r2SCAN meta-GGA gives Al5Sc4Y (P4/mmm, no. 123) a volume per atom of 20.0 Å³/atom.
r²SCAN+U gives CoAgPO4 (I-4, no. 82) a volume per atom of 14.3 Å³/atom. When CoAgPO4 (P-1) is measured, the volume is 11.54 Å³/atom (diffraction).
DFT-LDA gives PdTeSe (P3m1, no. 156) a volume per atom of 21.0 Å³/atom.
r2SCAN meta-GGA predicts that Mn2Ge (Fmmm, no. 69) has a volume per atom of 14.4 Å³/atom.
PBEsol+D3 gives B4P2AsSb (P3m1, no. 156) a volume per atom of 13.4 Å³/atom.
HSE06 hybrid DFT predicts that La2BaO4 (Fd-3m, no. 227) has a volume per atom of 20.5 Å³/atom.
DFT (PBEsol) gives AlGaAs2 (P3m1, no. 156) a volume per atom of 22.7 Å³/atom.
r²SCAN+U predicts that Cu3Ag2O4 (C2/m, no. 12) has a volume per atom of 11.6 Å³/atom.
r²SCAN+rVV10 gives Pb2Sn3S8 (C2/m) a volume per atom of 25.4 Å³/atom.
SOGGA gives CdMgTe2 (Amm2, no. 38) (+2% uniaxial strain along [010]) a volume per atom of 33.4 Å³/atom.
r²SCANh gives Ta4TlLi4Cs7O16 (P1, no. 1) a volume per atom of 20.3 Å³/atom.
r2SCAN meta-GGA gives BeLiNaGeSe4 (I-4, no. 82) (-0.5% uniaxial strain along [001]) a volume per atom of 23.0 Å³/atom.